Calculations on Ca3P4 (Fdd2, No. 43) with r²SCAN (remark: without LO-TO splitting) yield a highest Γ-point phonon frequency of 423 cm^-1.
With r²SCAN, we obtain for Ba4SSe3 (Cmmm, No. 65) (+2.4% biaxial strain in the (100) plane, other dimensions held) (remark: without LO-TO splitting) a highest Γ-point phonon frequency of 168 cm^-1.
With r²SCAN, we obtain for NaCuC2 (P4/mmm, No. 123) (+1% biaxial strain in the (110) plane) (remark: without LO-TO splitting) a highest Γ-point phonon frequency of 1971 cm^-1.
With AM05, we obtain for nine-layer rhombohedral BaRuO3 (remark: without LO-TO splitting) a highest Γ-point phonon frequency of 657 cm^-1. As measured, BaRuO3 (R-3m) has a highest zone-centre phonon of 625 cm⁻¹ (9-layer polytype, single crystal, 300 K, Raman scattering).
Calculations on MnRhPtGa (F-43m, No. 216) with PET-OMat-S (machine-learned potential) (remark: without LO-TO splitting) yield a highest Γ-point phonon frequency of 216 cm^-1.
Calculations on Pb4CdSTe4 (R-3m, No. 166) with r²SCAN (remark: without LO-TO splitting) yield a highest Γ-point phonon frequency of 188 cm^-1.
With PBEsol, we obtain for Re3Si4 (I4/mmm, No. 139) (on the lattice of Mn3Si4) (remark: without LO-TO splitting) a highest Γ-point phonon frequency of 554 cm^-1.
With r²SCAN, we obtain for LiTbSe2 (R-3m, No. 166) (remark: without LO-TO splitting) a highest Γ-point phonon frequency of 248 cm^-1.
With PBEsol, we obtain for CaS3 (Aea2) (-1.5% biaxial strain in the (001) plane) (remark: without LO-TO splitting) a highest Γ-point phonon frequency of 479 cm^-1.
Calculations on Sr4La4Sb3As (Amm2, No. 38) with MACE-MPA-0 (machine-learned potential) (remark: without LO-TO splitting) yield a highest Γ-point phonon frequency of 118 cm^-1.
With r²SCAN, we obtain for Al3AsSb2 (P3m1) (-2.4% biaxial strain in the (0001) plane) (remark: without LO-TO splitting) a highest Γ-point phonon frequency of 371 cm^-1.
With MACE-MPA-0 (machine-learned potential), we obtain for AlCdInO4 (R3m, No. 160) (remark: without LO-TO splitting) a highest Γ-point phonon frequency of 635 cm^-1.